Calculated properties

LaCeFe2O6 in Pmc21, #26; DFT-HSE06; computed bandgap energy: 2.32 eV
rutile GeO2, under biaxial strain of +1.5% in the (001) plane; optB86b-vdW; computed bandgap energy: 1.34 eV [experiment: unstrained GeO2 (rutile, P42/mnm): band gap = 4.68 eV (10 K, optical absorption)]
Th3Rh2SnSb2 in P3m1, #156; DFT-HSE06; computed bandgap energy: 0.25 eV
Sr2AgCd in Fm-3m, #225; DFT-r2SCAN; computed bandgap energy: 0.00 eV
Na7NbSiSe8 in P1, #1; DFT-HSE06; computed bandgap energy: 2.56 eV
LiLuS2 in R-3m, #166; DD-r2SCANH with spin-orbit coupling; computed bandgap energy: 3.43 eV
CdPdF6 in R-3, #148; DFT-HSE06; computed bandgap energy: 4.13 eV
CuPt-ordered InGaP2; HSE06@PBE; computed bandgap energy: 1.45 eV [experiment: band gap = 1.85 eV (CuPt-ordered, 298 K, ordered alloy, smallest gap observed)]
KMnAs in P4/nmm, #129; DFT-HSE06; computed bandgap energy: 1.87 eV
Mg4HgCl10 in R-3m; r2SCAN+rVV10; computed bandgap energy: 3.13 eV
FrCsTe in F-43m, #216; DFT-HSE06; computed bandgap energy: 2.36 eV
NaLiS in P63/mmc; DD-RSH-CAM; computed bandgap energy: 5.32 eV
hexagonal CdSe, under biaxial strain of -2% in the (0001) plane; HSE06@PBE; computed bandgap energy: 1.41 eV [experiment: unstrained CdSe (α, P63mc): band gap = 1.74 eV (298 K)]
Tl2SnTe2 in R-3m, #166; DFT-HSE06; computed bandgap energy: 0.25 eV
TiPdSi in F-43m, #216, lattice parameters set to HfPdSi values; DFT-r2SCAN; computed bandgap energy: 0.76 eV
ZrAuGa in F-43m, #216; DFT-HSE06; computed bandgap energy: 0.91 eV